formula  space group  system  method  V/N [A^3/atom]  observed
TlSrCrCl6  P-31c  -  r²SCAN+U+rVV10  29.3  -
BaSr2SbN  P4/mmm  -  r²SCAN+rVV10  29.4  -
ZrMnRh2  P4/mmm  -  r2SCAN  15.8  -
In2Ga3P4Sb  Cm, monoclinic  +2.4% uniaxial strain along [010]  PET-OMat-S (machine-learned potential)  24.9  -
distorted infinite-layer CaFeO2  -  -  r²SCAN+U  12.8  CaFeO2 (P4/mmm): volume = 12.69 Å³/atom (diffraction)
AgLi2LaP2  P-3m1, trigonal  +3% uniaxial strain along [0001]  LDA  17.2  -
SrCaPb  Pnma, orthorhombic  -  r2SCAN  35.8  volume = 35.84 Å³/atom (diffraction)
CaY3  P-6m2, hexagonal  -  SCAN  35.0  -
In4Al2AsSb5  P3m1, trigonal  -  HSE06  32.0  -
Tb5AgTl4  P4/mmm, tetragonal  -  r2SCAN  26.4  -
TiV2Ni9  P4/mmm, tetragonal  -  r2SCAN  11.1  -
Fr3WH7  Fmm2, orthorhombic  -  r2SCAN  20.1  -
In3SbS2  Immm, orthorhombic  at 0.5 GPa  r2SCAN  24.3  -
TbSnO3Cl  C2/m  -  r²SCANh  16.2  -
Y6WO12  R-3, rhombohedral  +1.2% uniaxial strain along [0001]  PBEsol  13.3  unstrained Y6WO12 (R-3): volume = 13.48 Å³/atom (diffraction)
LaRh2Si2N  I4/mmm  +1.5% biaxial strain in the (100) plane  PET-OMAD-S (machine-learned potential)  15.7  -
Fe2CoNiB4  Amm2, orthorhombic  +0.5% biaxial strain in the (010) plane  PBEsol  7.7  -
CsCdBiBr6  P312  -  SevenNet-0 (machine-learned potential)  43.5  -
PdPtCuGa  F-43m, cubic  -  r2SCAN  13.8  -
Sc4Ni2GaGe4  C2/m, monoclinic  -  r2SCAN  16.7  -
Mn8O21  P-1, triclinic  -  r²SCAN+U  13.1  -
Sr2PdAu3  Pmm2, orthorhombic  -  r2SCAN  25.1  -
Mg6In2C  P4/mmm, tetragonal  -  HSE06  20.0  -
Li2TeIBr5  Cm, monoclinic  +2% uniaxial strain along [100]  rVV10  29.3  -